crystal; symmetry; case; method; remark; result; experiment
tetragonal LaAuOS; P4/nmm, tetragonal; -; HSE06; -; computed band gap 1.33 eV; -
SrSnO3; Imma; Sr 3d core level, reference: strontium, in space group 225; r2SCAN; -; "binding energy from the valence band top 131.20 eV; binding energy shift -3.00 eV; initial state part of the shift -4.75 eV; screening part of the shift 1.75 eV"; -
Ca2Pt3AgAl4; P-4m2; -; r2SCAN; -; "mean Bader charge (Ca) 1.45 e; mean Bader charge (Pt) -2.94 e; mean Bader charge (Ag) -1.07 e; mean Bader charge (Al) 1.75 e"; -
CsPuAu2Sb2; P-3m1; -; r²SCAN+rVV10; -; sizes of spin moments (with spin-orbit coupling, Pu) 4.84 μB; -
Pb2ScNbO6; C2/m; -; MACE-MPA-0 (machine-learned potential); without LO-TO splitting; highest zone-center phonon 744 cm-1; -
Fr2KYAt6; Fm-3m; -; r²SCAN+rVV10; -; volume 52.9 Å³/atom; -
rhombohedral Mg2PSe; R3m, rhombohedral; -; HSE06; -; "computed least direct gap 1.13 eV; computed band gap with spin-orbit coupling 1.11 eV"; -
monoclinic La9C56; C2/m, monoclinic; -; r²SCAN+rVV10; -; formation energy -0.14 eV/atom; -
monoclinic Tl2CeScTe4; P2/m, monoclinic; -; r²SCAN+rVV10; -; "nearest neighbours (Sc–Te) 2.97 Å; nearest neighbours (Ce–Te) 3.16 Å; nearest neighbours (Tl–Te) 3.36 Å"; -
orthorhombic Sn4Cd2Te5S; Cmmm, orthorhombic; -; PET-OMat-S (machine-learned potential); -; formation energy -0.30 eV/atom; -
half-Heusler MnRhSb; -; -; r2SCAN; metallic, and in good metals electrons carry most of the heat; "electronic thermal conductivity by Wiedemann Franz at 300 K (PBEsol) 29 W/(m K); bulk over shear modulus 3.33; longitudinal sound speed 4.56 km/s; transverse sound speed 2.11 km/s; mean sound speed 2.38 km/s; Debye temperature 266 K; minimum lattice thermal conductivity 0.69 W/(m K)"; -
cubic CuGaC4N4; P-43m, cubic; -; v2-sregTM; doubtful; hole mass (harmonic mean over directions) 5.793 m_e; -
La2SnAs; Cmcm; -; r²SCAN+rVV10; -; "electrons per atom (filled shells, La 5d) 2.1; electrons per atom (filled shells, La 4f) 0.1; band centre from the Fermi level (filled shells, La 4f) -1.77 eV; electrons per atom (filled shells, Sn 5s) 1.3; band centre from the Fermi level (filled shells, Sn 5s) -7.28 eV; electrons per atom (filled shells, Sn 5p) 2.7"; -
mullite-type Bi2Ga4O9; -; -; r2SCAN; -; bulk modulus 103 GPa; bulk modulus 102 GPa (synchrotron powder XRD in diamond anvil cell)
tetragonal Zn2InGa6; P4/mmm, tetragonal; -; r2SCAN; -; "interband ε2 (0.5 eV) 188; interband ε2 (0.75 eV) 116; interband ε2 (1 eV) 77; interband ε2 (1.25 eV) 58; interband ε2 (1.5 eV) 43; interband ε2 (2 eV) 21"; -
triclinic AgHgI2; P-1, triclinic; -; r²SCAN+rVV10; -; "field gradient Vzz (Ag) 1.39 ×10²¹ V/m²; field gradient's asymmetry (Ag) 0.88"; -
RbTiTe2; R-3m; -; r²SCAN+rVV10; the magnetic order is undecided; "largest atomic moment 0.95 μB; magnetisation 0.09 T; size of the spin polarisation at Fermi level 100 %; lead of parallel spins over the best other order 0.0 meV per magnetic atom"; -
trigonal TaMo3C2N2; P3m1, trigonal; -; PET-OMAD-S (machine-learned potential); -; volume 10.3 Å³/atom; -
monoclinic MnV2Te4; C2/m, monoclinic; -; r2SCAN; -; "elastic constant (C11) 88.3 GPa; elastic constant (C12) 29.3 GPa; elastic constant (C13) 30.2 GPa; elastic constant (C22) 100 GPa; elastic constant (C23) 36.7 GPa; elastic constant (C33) 96.9 GPa"; -
Sc5Mg4Zn2; Pbam; -; r2SCAN; -; "magnetisation 0.042 T; spin polarisation at Fermi level 10 %"; -
cubic MgVFe4; F-43m, cubic; -; r2SCAN; metallic, and in good metals electrons carry most of the heat; "bulk over shear modulus 1.48; longitudinal sound speed 6.12 km/s; transverse sound speed 3.65 km/s; mean sound speed 4.04 km/s; Debye temperature 506 K; minimum lattice thermal conductivity 1.3 W/(m K)"; -
cubic MnRhZnGa; F-43m, cubic; -; r²SCAN + spin-orbit coupling; -; "orbital moments (spins along a, Mn) 0.013 μB; orbital moments (spins along a, Rh) 0.002 μB"; -
Ti2CrRh; P4/mmm; -; r2SCAN; -; "reflectance (450 nm) 55 %; reflectance (550 nm) 55 %; reflectance (633 nm) 56 %; reflectance (650 nm) 57 %"; -
tetragonal La2Ni4RhSi3; P-4m2, tetragonal; -; r2SCAN; -; "reflectance (450 nm) 45 %; reflectance (550 nm) 49 %; reflectance (633 nm) 59 %; reflectance (650 nm) 60 %"; -
monoclinic KNaYF5; C2/c, monoclinic; -; r2SCAN; -; formation energy -3.67 eV/atom; -
trigonal Hf3S5Te; P3m1, trigonal; Se-for-Te substitution, 1 out of 4; r²SCAN+D3(BJ); -; substitution energy -0.97 eV; -
monoclinic Sc5TaC4; C2/m, monoclinic; -; r2SCAN; -; "unscreened plasma energy of free electrons 1.87 eV; least unscreened plasma energy over polarisations 1.35 eV; lowest plasmon 15.70 eV; plasmonic quality −ε1/ε2 at 633 nm 0.08; sunlight absorbed by an opaque piece 53 %; daylight through a 10 nm film 38 %"; -
orthorhombic Ba2TiTaO6; Immm, orthorhombic; -; HSE06; -; sizes of the largest moments within atomic spheres (Ti) 0.68 μB; -
orthorhombic Sc2SbS; Pnma, orthorhombic; -; r²SCAN+rVV10; -; "shear modulus 54 GPa; Young's modulus 133 GPa"; -
orthorhombic TiVB2; Amm2, orthorhombic; -; r2SCAN; -; "mean surface energy of the equilibrium shape 3.32 J/m²; share of the equilibrium shape on its main form of face 44 %; flatness of the equilibrium shape 1.06; elongation of the equilibrium shape 1.04; sphericity of the equilibrium shape 0.94; formation energy of a 5 nm particle -0.636 eV per atom"; -
orthorhombic ordered Ga0.25Al0.75Sb; Amm2, orthorhombic; -; PBEsol; -; volume 29.0 Å³/atom; -
monoclinic BaSn2O3; C2, monoclinic; at a temperature of 300 K; r2SCAN; -; "median free path (heat carriers) 20 nm; median speed (heat carriers) 1.6 km/s; median lifetime (heat carriers) 11 ps"; -